crystal  space group  method  remark  estimated energy of Ce³⁺'s lowest 4f-5d absorption [eV]
Ca₅Ba₃Na₂B₆N₁₂  P2/m  r²SCAN+U ΔSCF, scaled to measurement  -  2.41
MgCaRb₂H₆  P4/mmm  r²SCAN+U ΔSCF, scaled to measurement  -  2.19
strontium orthoborate  R-3c  r²SCAN+U ΔSCF, scaled to measurement  -  3.43
YCsSiS₄  P2₁2₁2₁  PBEsol ΔSCF, scaled to measurement  -  2.96
Mg₂Gd₂CaSi₃O₁₂  I4₁/acd  r²SCAN+U ΔSCF, scaled to measurement  -  2.39
HfBa₃O₅  I4/mcm  r²SCAN+U ΔSCF, scaled to measurement  in a strongly distorted host  2.97
monticellite (calcium magnesium orthosilicate)  -  r²SCAN+U ΔSCF, scaled to measurement  -  3.40
AlCaLiN₂  P2₁/c  r²SCAN+U ΔSCF, scaled to measurement  -  1.84
CaGeN₂  Pca2₁  r²SCAN+U ΔSCF, scaled to measurement  -  2.40